Simulation summary

RbLiFeSe2 [I-4m2, no. 119]
functional: DFT (r2SCAN)
formation energy relative to the convex hull: 33 meV/atom
energy of cohesion: 3.46 eV atom⁻¹
D_calc: 4.15 g cm⁻³

LaMg6Cu2 [P4/mmm, no. 123]
functional: DFT (r2SCAN)
color coordinate L*: 91
a*: -1
CIE b*: 1
colour coordinate C* (CIELAB): 2

RbScS2O8 [P-3m1, no. 164]
functional: SevenNet-0 (machine-learned potential)
enthalpy of formation: -2.1 eV atom⁻¹

anatase TiO2, chlorine hopping between interstitial positions, charge state +1
functional: DFT (r2SCAN)
remark: this method missed its lab check
barrier height for (0 0 1) in-plane migration: 1.09 eV

Ir3Ge7 [Im-3m, no. 229], free carriers (electrons)
functional: HSE06 + SOC
peak relaxation-time-normalized power factor at room temperature: 2.7 ×10¹⁰ W/(m K² s)
peak relaxation-time-normalized power factor at 600 K: 8.1 ×10¹⁰ W/(m K² s)
peak relaxation-time-normalized power factor at 900 K: 12 ×10¹⁰ W/(m K² s)

VB on AlGaN2(0001)
functional: r2SCAN with HSE06 band edges
remark: this method failed its lab check
φBn: 1.36 eV
φBp: 2.83 eV

C13H6F3I2N [P212121, no. 19]
functional: r2SCAN+D3(BJ)
volume: 14 Å³/atom
experiment: volume = 13.91 Å³/atom (120 K, diffraction)

La3Pt3Ge [C2/m, no. 12]
functional: DFT (r2SCAN)
Bader volume averaged over La sites: 22.0 Å³
Bader volume averaged over Pt sites: 27.8 Å³
Bader volume averaged over Ge sites: 18.7 Å³